First-principles data

Experimentally, Bi (R-3m) has a shear modulus of 12 GPa, a Young's modulus of 31.4 GPa (293 K) and a Poisson's ratio of 0.33 (polycrystal, 295 K). PET-OMAD-S (machine-learned potential) gives simple cubic elemental bismuth a Hill shear modulus of 20.82 GPa, a Young's modulus (Voigt–Reuss–Hill average) of 54.34 GPa, an elastic modulus C11 of 124.8 GPa, an elastic modulus C12 of 7.21 GPa, an elastic modulus C44 of 8.55 GPa and a VRH Poisson's ratio of 0.305.
PET-OMAD-S (machine-learned potential) gives AgAlO2 (silver aluminium oxide) [P63/mmc, #194] a Hill shear modulus of 63.07 GPa, a Young's modulus (Voigt–Reuss–Hill average) of 167.8 GPa, an elastic modulus C11 of 295.7 GPa, an elastic modulus C12 of 83.04 GPa, an elastic modulus C13 of 68.64 GPa and an elastic modulus C33 of 480.4 GPa.
BLYP gives KLaO2 [R-3m] a Hill shear modulus of 37.95 GPa, a Young's modulus (Voigt–Reuss–Hill average) of 95.35 GPa, an elastic modulus C11 of 158.1 GPa, an elastic modulus C12 of 51.85 GPa and an elastic modulus C13 of 25.52 GPa.
Experimentally, LiCl (Fm-3m) has a shear modulus of 19.26 GPa (rock salt, 295 K, Hill average of single-crystal constants, ultrasonic pulse), a Young's modulus of 47.97 GPa (NaCl structure, polycrystal, 298 K, Voigt-Reuss-Hill average of single-crystal constants, from single-crystal elastic constants), a C11 of 49.4 GPa (300 K), a C12 of 23.1 GPa (single crystal, 295 K), a C44 of 24.95 GPa (B1, single crystal, 298 K, adiabatic) and a Poisson's ratio of 0.244 (single crystal, 300 K). GGA-PBE gives rock-salt lithium chloride [Fm-3m, #225] a Hill shear modulus of 20.41 GPa, a Young's modulus (Voigt–Reuss–Hill average) of 50.45 GPa, an elastic modulus C11 of 52.00 GPa, an elastic modulus C12 of 21.76 GPa, an elastic modulus C44 of 24.95 GPa and a VRH Poisson's ratio of 0.236.
rVV10 gives AlTiI6 [R3, #146] (in the unit cell of TiCrI6) a Hill shear modulus of 10.53 GPa, a Young's modulus (Voigt–Reuss–Hill average) of 27.00 GPa, an elastic modulus C11 of 43.81 GPa, an elastic modulus C12 of 18.80 GPa, an elastic modulus C13 of 8.10 GPa and an elastic modulus C33 of 32.87 GPa.
GGA-PBEsol predicts that PbSrF4 [P4/mmm, #123] has a Hill shear modulus of 28.68 GPa, a Young's modulus (Voigt–Reuss–Hill average) of 76.37 GPa, a highest phonon frequency at q = 0 for the cell used in the calculation of 342.5 cm-1, an E_mix (ref. PbF2 and SrF2, both Fm-3m) of -2.333 meV/atom, a VRH Poisson's ratio of 0.331 and a longitudinal acoustic velocity (polycrystalline average) of 4.276 km/s.
PET-OMAD-S (machine-learned potential) predicts that NaYSe2 [R-3m] has a Hill shear modulus of 24.74 GPa, a Young's modulus (Voigt–Reuss–Hill average) of 61.09 GPa, an elastic modulus C11 of 84.21 GPa, an elastic modulus C12 of 22.02 GPa, an elastic modulus C13 of 20.26 GPa and an elastic modulus C33 of 57.46 GPa.
PET-OMAD-S (machine-learned potential) gives ordered Zr0.25Ti0.75O2 [C222, #21] a Hill shear modulus of 46.10 GPa, a Young's modulus (Voigt–Reuss–Hill average) of 127.6 GPa, a highest phonon frequency at q = 0 for the cell used in the calculation of 806.6 cm-1, an E_mix (ref. TiO2 and ZrO2, both I41/amd) of 19.18 meV/atom, a VRH Poisson's ratio of 0.384 and a longitudinal acoustic velocity (polycrystalline average) of 7.662 km/s.
PET-OMat-S (machine-learned potential) predicts that Cr5W2N7 [P-6m2, #187] has a Hill shear modulus of 160.6 GPa, a Young's modulus (Voigt–Reuss–Hill average) of 401.8 GPa, an elastic modulus C11 of 511.0 GPa, an elastic modulus C12 of 133.8 GPa, an elastic modulus C13 of 108.2 GPa and an elastic modulus C33 of 718.6 GPa.
MACE-MPA-0 (machine-learned potential) gives ordered RuGe0.5Si0.5 [Pmn21, #31] a Hill shear modulus of 107.6 GPa, a Young's modulus (Voigt–Reuss–Hill average) of 272.9 GPa, a VRH Poisson's ratio of 0.268, a longitudinal acoustic velocity (polycrystalline average) of 6.233 km/s, a polycrystalline transverse sound velocity of 3.510 km/s and a θD from elastic constants of 478.0 K.
MACE-MPA-0 (machine-learned potential) predicts that Al2MoHf3N2 [P3m1, #156] has a Hill shear modulus of 79.19 GPa, a Young's modulus (Voigt–Reuss–Hill average) of 202.6 GPa, an elastic modulus C11 of 245.4 GPa, an elastic modulus C12 of 84.74 GPa, an elastic modulus C13 of 117.4 GPa and an elastic modulus C33 of 251.5 GPa.
When ZnS (F-43m) is measured, the shear modulus is 31.5 GPa (cubic), the Young's modulus is 75 GPa (zincblende), the C11 is 104.62 GPa (cubic, single crystal, 298 K, constant E), the C12 is 65.3 GPa (cubic, 293 K) and the C44 is 44.6 GPa (sphalerite, single crystal, 298 K). DFT-LDA gives zinc-blende ZnS [F-43m] a Hill shear modulus of 37.00 GPa, a Young's modulus (Voigt–Reuss–Hill average) of 97.30 GPa, an elastic modulus C11 of 117.3 GPa, an elastic modulus C12 of 72.60 GPa and an elastic modulus C44 of 51.84 GPa.
In experiments on SnTe (Fm-3m), the shear modulus is 20.8 GPa (isotropic average of measured elastic constants) and the Young's modulus is 51.2 GPa (ultrasonic pulse echo). PET-OMAD-S (machine-learned potential) gives alpha-tin monotelluride a Hill shear modulus of 21.66 GPa, a Young's modulus (Voigt–Reuss–Hill average) of 55.72 GPa, an elastic modulus C11 of 72.59 GPa, an elastic modulus C12 of 20.44 GPa, an elastic modulus C13 of 37.24 GPa and an elastic modulus C33 of 55.61 GPa.
PET-OMAD-S (machine-learned potential) gives ordered MgTe0.75Se0.25 [Cm, #8] a Hill shear modulus of 11.57 GPa, a Young's modulus (Voigt–Reuss–Hill average) of 31.40 GPa, a highest phonon frequency at q = 0 for the cell used in the calculation of 281.6 cm-1, an E_mix (ref. MgTe and MgSe, both P63mc) of 13.21 meV/atom, a VRH Poisson's ratio of 0.357 and a longitudinal acoustic velocity (polycrystalline average) of 3.748 km/s.
GGA-PBEsol predicts that ordered In0.5Al0.5N [R-3m, #166] has a Hill shear modulus of 134.7 GPa, a Young's modulus (Voigt–Reuss–Hill average) of 334.1 GPa, an elastic modulus C11 of 410.9 GPa, an elastic modulus C12 of 133.5 GPa and an elastic modulus C13 of 93.57 GPa.
GGA-PBEsol gives Cd2STe [P-4m2] (+0.75% biaxial strain in the (001) plane) a Hill shear modulus of 14.95 GPa, a Young's modulus (Voigt–Reuss–Hill average) of 40.71 GPa, an elastic modulus C11 of 76.20 GPa, an elastic modulus C12 of 30.30 GPa and an elastic modulus C13 of 42.64 GPa.
PET-OMAD-S (machine-learned potential) gives ordered Mg0.5Zn0.5O [R-3m, #166] a Hill shear modulus of 87.14 GPa, a Young's modulus (Voigt–Reuss–Hill average) of 224.2 GPa, an elastic modulus C11 of 318.8 GPa, an elastic modulus C12 of 111.4 GPa, an elastic modulus C13 of 97.40 GPa and an elastic modulus C33 of 322.5 GPa.
PET-OMAD-S (machine-learned potential) gives AuTa3 [Fm-3m, #225] a Hill shear modulus of 43.87 GPa, a Young's modulus (Voigt–Reuss–Hill average) of 122.6 GPa, a highest phonon frequency at q = 0 for the cell used in the calculation of 171.9 cm-1, a ΔH_mix from the Im-3m end members Ta and Au of 58.44 meV/atom and a VRH Poisson's ratio of 0.398.
PET-MAD-S 1.6 (machine-learned potential) predicts that ordered AlP0.75As0.25 [P-4m2, #115] has a Hill shear modulus of 45.73 GPa, a Young's modulus (Voigt–Reuss–Hill average) of 114.3 GPa, an elastic modulus C11 of 145.8 GPa, an elastic modulus C12 of 26.76 GPa, an elastic modulus C13 of 55.91 GPa and an elastic modulus C33 of 117.0 GPa.
PET-OMAD-S+D3(BJ) (machine-learned potential) gives ordered W0.5Mo0.5Se1.75Te0.25 [Pm, #6] a Hill shear modulus of 47.48 GPa, a Young's modulus (Voigt–Reuss–Hill average) of 116.8 GPa and a VRH Poisson's ratio of 0.230.
EAM (force field) predicts that Al2CuAg [P-6m2, #187] (remark: doubtful: it relaxed to a cell whose proportions differ from the given one's by over 8%) has a Hill shear modulus of 29.14 GPa, a Young's modulus (Voigt–Reuss–Hill average) of 79.89 GPa, an elastic modulus C11 of 168.1 GPa, an elastic modulus C12 of 99.44 GPa, an elastic modulus C13 of 71.09 GPa and an elastic modulus C33 of 128.1 GPa.
GFN1-xTB (tight binding) predicts that Ga4As3P [P-43m] has a Hill shear modulus of 28.94 GPa, a Young's modulus (Voigt–Reuss–Hill average) of 74.85 GPa, an E_mix (ref. GaAs and GaP, both F-43m) of -14.60 meV/atom, a VRH Poisson's ratio of 0.293, a theoretical Vickers hardness (Hv, empirical model) of 4.369 GPa and a longitudinal acoustic velocity (polycrystalline average) of 4.591 km/s.
DFT-LDA gives Pb3YS4 [Pm-3m, #221] a Hill shear modulus of 22.95 GPa, a Young's modulus (Voigt–Reuss–Hill average) of 62.14 GPa, a highest phonon frequency at q = 0 for the cell used in the calculation of 177.2 cm-1, an E_mix (ref. YS and PbS, both Fm-3m) of 107.6 meV/atom, a VRH Poisson's ratio of 0.354 and a longitudinal acoustic velocity (polycrystalline average) of 3.728 km/s.
Measurements on CaF2 (Fm-3m) at ambient pressure find a Young's modulus of 98.6 GPa (298 K, Irtran 3) and a C12 of 47 GPa (single crystal, 298 K). Measurements on CaF2 (fluorite, Fm-3m) at ambient pressure find a shear modulus of 42.64 GPa (single crystal, 293 K, Hill average from single-crystal constants, ultrasonic pulse), a C11 of 165 GPa (single crystal, 298 K), a C44 of 34.7 GPa (single crystal, 293 K, ultrasonic) and a Poisson's ratio of 0.29 (isotropic polycrystal average). PET-OMAD-S (machine-learned potential) predicts that CaF2 (calcium difluoride) [Fm-3m, #225] (at a pressure of 16 GPa) has a Hill shear modulus of 56.17 GPa, a Young's modulus (Voigt–Reuss–Hill average) of 150.8 GPa, an elastic modulus C11 of 254.2 GPa, an elastic modulus C12 of 111.4 GPa, an elastic modulus C44 of 47.82 GPa and a VRH Poisson's ratio of 0.342.